Computed values

1. fcc silver, +1.5% biaxial strain parallel to (111): optB88-vdW computed electronic band gap 0.00 eV; vs measured: unstrained Ag (Fm-3m): band gap 0 eV (a metal, no gap)
2. tetragonal NdSm₄N₅ in I4, #79: r2SCAN meta-GGA mean atomic volume 16.3 Å3/atom
3. hexagonal Rb₂LaF₆ in P6̄2m, #189: r2SCAN meta-GGA real relative permittivity (n² − k²) at 633 nm 1.6, imaginary part of the dielectric function at 633 nm 0.17
4. Ta2Sn in I4/mmm: r2SCAN meta-GGA bare conduction-electron plasma energy E_p 4.35 eV, unscreened plasma energy (minimum over polarisation directions) 4.13 eV, energy of the lowest-lying plasmon 19.72 eV, onset of interband transitions 0.35 eV, total solar absorptance of an opaque surface 46 %, luminous transmittance T_lum for a 10 nm thin film 20 %
5. hcp Pd in P63/mmc: r2SCAN meta-GGA CIELAB lightness L* 85, color coordinate a* 1, yellowness (b*) 1, chroma in the CIE L*a*b* colour space 2
6. tetragonal PtCrSnO₆ in P4₂nm, #102: r2SCAN meta-GGA elastic modulus c11 286 GPa, elastic modulus c12 216 GPa, elastic modulus c13 169 GPa, elastic modulus c33 487 GPa, elastic modulus c44 93.5 GPa, elastic modulus c66 217 GPa
7. LaRhAg2 in I4/mmm: r2SCAN meta-GGA bulk modulus B 96 GPa
8. tetragonal Mn₂CdGe in I4mm, #107: r²SCAN+rVV10 (remark: doubtful: the cells may be in different spin or electronic states, so their differences needn't come from the stated change) mean atomic volume 14.6 Å3/atom
9. orthorhombic rubidium tetrachlorocuprate (Rb₂CuCl₄) in Cmce, #64, T = 300 K: r²SCAN+rVV10 lattice thermal conductivity along the a axis within a single 100 nm grain 0.50 W/m-K, κ_L ∥ b (within one 100 nm grain) 0.70 W/m-K, c-axis lattice thermal conductivity of a single 100 nm grain 0.70 W/m-K
10. chalcopyrite zinc tin nitride, electron carriers: HSE06+SOC Seebeck coefficient α for a doping density of 1e+18/cm³ at room temperature -218 uV/K, Seebeck coefficient α for a doping density of 1e+19/cm³ at room temperature -74 uV/K, Seebeck coefficient α for a doping density of 1e+20/cm³ at room temperature -22 uV/K
11. rhombohedral Ir₃Mg₄ in R3̄m, #166: HSE06 hybrid DFT (remark: doubtful: it relaxed to a cell whose proportions differ from the given one's by over 8%) lowest Γ-point phonon frequency excluding acoustic modes (imaginary reported as negative) 71.36 cm-1
12. RbPrSe₂(101̄4) (R3̄m) deposited on B₆As(101̄1) (R3̄m): r²SCAN+rVV10 minimum distance across the interface d_min 2.05 angstrom, interfacial dipole -2.14 eV
13. tetragonal CrRhPt in I4mm, #107: r2SCAN meta-GGA principal component of the electric field gradient at the chromium site -0.88 ×10²¹ V/m², electric field gradient asymmetry η at the chromium nucleus 0.32, magnitude of C_Q(Cr) 3.19 MHz, Cr NQR frequency ν_NQR (highest line) 1.62 MHz, principal component of the electric field gradient at the rhodium site 2.15 ×10²¹ V/m², electric field gradient asymmetry η at the rhodium nucleus 0.22
14. orthorhombic Cu₂SiSeS₂ in Imm2, #44, P dopant on a Si site, growth conditions giving the lowest defect formation energy: r²SCAN with HSE06 band edges E_form (E_F at midgap) 1.94 eV
15. rhombohedral BeZn₄S₃Te₂ in R3m, #160: PET-OMat-S (machine-learned potential) single-crystal elastic constant C44 24.60 GPa, polycrystalline Poisson's ratio ν (Hill average) 0.301, polycrystalline longitudinal elastic wave velocity v_l 4.470 km/s, shear sound speed (polycrystalline) 2.386 km/s, Θ_D (elastic) 280.7 K
16. Te₂Se, isolated sheet, 2L, parallel, top-layer Te over bottom-layer Se: r²SCAN+rVV10 (remark: doubtful) electron affinity 5.38 eV
17. melt-quenched amorphous silicon aluminum oxynitride (Al/(Si+Al) = 0.3, N/(N+O) = 0.15): r²SCAN+rVV10 (remark: a learned potential made the glass; this method failed its lab check; its conductivities tend to be low) κ_AF at 600 K 1.28 W/m-K
18. Ca3Mn2WO9 in P21/c: r²SCAN+U energy above the ground-state hull 21 meV/atom, ρ 5.40 g/cc
19. triclinic C₁₁H₁₈N₄O₅SZn in P1̄, #2: r²SCAN+rVV10 energy above the ground-state hull 166 meV/atom, atomization energy per atom 4.53 eV per atom, ρ 1.77 g/cc
20. PrLuO3 in Pnma: r2SCAN meta-GGA principal component of the electric field gradient at the lutetium site 6.65 ×10²¹ V/m², electric field gradient asymmetry η at the lutetium nucleus 0.65, magnitude of C_Q(Lu) 562 MHz, Lu NQR frequency ν_NQR (highest line) 115 MHz
21. trigonal Sr₂AgAuBi₂ in P3m1, #156: HSE06 hybrid DFT computed band gap with SOC 0.00 eV
22. tetragonal PuTc₂Ge₂C in P4/mmm, #123: r2SCAN meta-GGA ρλ along the worst axis 25.3 ×10⁻¹⁶ Ω m², spin polarisation of the current -34 %
23. rhombohedral barium nitride hydride (Ba₂NH) in R3̄m, #166, interstitial H, growth conditions giving the lowest defect formation energy: r²SCAN with HSE06 band edges E_f(q = +1, E_F = E_VBM) -1.23 eV, E_f(q = -1, E_F = E_VBM) 2.12 eV
24. tetragonal Ta₆IrPd in I4/mmm, #139: r²SCAN+SOC heat of formation -0.26 eV per atom
25. monoclinic Na₂FeF₅ in C2/c, #15: r²SCAN+U mean atomic volume 13.3 Å3/atom
26. ScCu2P2 in P-3m1: r2SCAN meta-GGA R(450 nm) 35 %, R(550 nm) 35 %, R(633 nm) 35 %, R(650 nm) 34 %
27. trigonal Ba₃Bi₂ZnO₉ in P3̄m1, #164: r2SCAN meta-GGA g(E_F) 0.093 per eV per atom
28. (Ta2O5)0.471(TiO2)0.191(ZrO2)0.176(SiO2)0.162 glass: r²SCAN+rVV10 (remark: a learned potential made the glass) mass density 6.475 g/cc, Young's modulus 97.482 GPa, mean cation coordination number 5.565, mean bond distance 1.952 angstrom, formation energy -3.114 eV per atom
29. hexagonal Nb₄GaC₂P in P6̄m2, #187, (112̄0) surface, film 6.4 angstroms in thickness: r2SCAN meta-GGA surface energy γ 2.52 J/m^2
30. CaAgAu2Al2 in P-3m1: r2SCAN meta-GGA absorption cross section per particle volume (C_abs/V) for a small sphere immersed in water, 400 to 700 nm 23 μm²/μm³, absorption cross section per particle volume (C_abs/V) for a small sphere immersed in water, 700 to 1350 nm 4.1 μm²/μm³
31. MgGaAlSe4 in I-4: r²SCAN+rVV10 upper limit of the phonon spectrum 394 cm-1, highest zone-center longitudinal optical phonon frequency 394 cm-1, DOS-weighted average phonon frequency ω_av 190 cm-1, Debye temperature Θ_D based on the mean phonon frequency ⟨ω⟩ 364 K, largest gap in the phonon spectrum 29 cm-1, energy of zero-point lattice vibrations 35.3 meV/atom
32. orthorhombic CdLuNO in Pmma, #51: SevenNet-l3i5 (machine-learned potential) lowest Γ-point phonon frequency excluding acoustic modes (imaginary reported as negative) 52.84 cm-1